First-principles data

Task: estimate the r2SCAN meta-GGA result for Sr₃Pd₄Al₄ (No. 71).
Answer: average volume per atom 21.0 A^3/atom

Q: What does r2SCAN meta-GGA give for Ta5V (P4/mmm)?
A: The average volume per atom is 17.3 A^3/atom.

Q: What does r²SCAN+U give for Ni₇Al₁₆SnO₃₂ (No. 8)?
A: The average volume per atom is 9.6 A^3/atom.

Q: What does r2SCAN meta-GGA give for AgMg₃S₄ (No. 221)?
A: The average volume per atom is 17.8 A^3/atom.

Q: What does r2SCAN meta-GGA give for Sr₂AlSi (No. 11)?
A: The average volume per atom is 30.6 A^3/atom.

Q: What does r2SCAN meta-GGA give for ScGa₂Si (No. 123)?
A: The average volume per atom is 16.6 A^3/atom.

Q: What does r2SCAN meta-GGA give for NbCrB4 (Immm)?
A: The average volume per atom is 8.7 A^3/atom.

Task: estimate the r²SCAN-L result for SrLaAgGe (No. 216).
Answer: average volume per atom 27.7 A^3/atom

Task: estimate the SevenNet-l3i5+D3(BJ) (machine-learned potential) result for ScAgSe₂ (No. 12).
Answer: average volume per atom 22.6 A^3/atom

Q: What does DFT (PBEsol) give for Ba₄SrAu₂O₈ (No. 139)?
A: The average volume per atom is 16.7 A^3/atom.

Q: What does r2SCAN meta-GGA give for Fe₃Pd₅ (No. 65)?
A: The average volume per atom is 14.1 A^3/atom.

Task: estimate the r2SCAN meta-GGA result for AgTlSiSe4 (I-4).
Answer: average volume per atom 26.5 A^3/atom

When C24H18N6 (P-1) at ambient pressure is measured, the volume is 10.20 Å³/atom (298 K, diffraction).
Q: What does PET-OMAD-S+D3(BJ) (machine-learned potential) give for C₂₄H₁₈N₆ (No. 2) (pressure: 0.5 GPa)?
A: The average volume per atom is 9.2 A^3/atom.

Experiment gives GeS2 (I-42d) at ambient pressure a volume of 22.88 Å³/atom (diffraction).
Q: What does r²SCAN+D3(BJ) give for GeS₂ (No. 137) (pressure: 3 GPa)?
A: The average volume per atom is 20.4 A^3/atom.

Q: What does DFT (PBEsol) give for Rb2ZnSnTe4 (I-42m) (-1.5% uniaxial strain along [001])?
A: The average volume per atom is 33.5 A^3/atom.

Q: What does r2SCAN meta-GGA give for Sc2Ni2Cu (C2/c)?
A: The average volume per atom is 15.2 A^3/atom.